Calculated properties

* TaRh$_5$ (Cmmm), (010) biaxial strain, ε = -0.5%: PBEsol+DMFT Sommerfeld coefficient γ 12.432 mJ/(mol K²)
* Ti2SSeTe2 (Pm): PBEsol+DMFT Sommerfeld coefficient γ 5.826 mJ/(mol K²)
* CoNi$_5$ (P$\bar{6}$2m): PBEsol+DMFT Sommerfeld coefficient γ 142.56 mJ/(mol K²)
* ZrTi$_2$CuN (P4/mmm): PBEsol+DMFT Sommerfeld coefficient γ 12.120 mJ/(mol K²)
* Sc$_4$RhCo$_2$Hg (R$\bar{3}$m): PBEsol+DMFT Sommerfeld coefficient γ 16.160 mJ/(mol K²)
* WPd$_3$ (Pm$\bar{3}$m): PBEsol+DMFT Sommerfeld coefficient γ 19.952 mJ/(mol K²)
* NbS (Pm$\bar{3}$m): PBEsol+DMFT Sommerfeld coefficient γ 2.624 mJ/(mol K²)
* Sc$_3$FeO (Pm$\bar{3}$m), (111) biaxial strain, ε = -1%: PBEsol+DMFT Sommerfeld coefficient γ 69.25 mJ/(mol K²)
* Mn3Ge (P63/mmc): PBEsol+DMFT Sommerfeld coefficient γ 77.92 mJ/(mol K²); vs observed: Mn3Ge (phase not stated): Sommerfeld coefficient = 22.48 mJ/(mol K²) (single crystal, fit over 2-15 K, low-temperature specific heat)
* Sc2RuIr (P4/mmm): PBEsol+DMFT Sommerfeld coefficient γ 4.228 mJ/(mol K²)
* V$_6$FeIr (Pm$\bar{3}$): PBEsol+DMFT Sommerfeld coefficient γ 16.016 mJ/(mol K²)
* ZrVS$_2$Se$_2$ (P$\bar{6}$m2): PBEsol+DMFT Sommerfeld coefficient γ 22.020 mJ/(mol K²)
* HfTaV$_2$C$_4$ (Cmmm): PBEsol+DMFT Sommerfeld coefficient γ 12.520 mJ/(mol K²)
* L12 NbRh$_3$: PBEsol+DMFT Sommerfeld coefficient γ 5.824 mJ/(mol K²)
* CoPt (P4/nmm), (110) surface, 7.6 Å film: PBEsol+DMFT Sommerfeld coefficient γ 72.36 mJ/(mol K²)
* C54 TiSi2 (Fddd): PBEsol+DMFT Sommerfeld coefficient γ 2.898 mJ/(mol K²); vs observed: Sommerfeld coefficient = 3.36 mJ/(mol K²) (from 1.6 to 22 K, from the heat capacity, on a single crystal)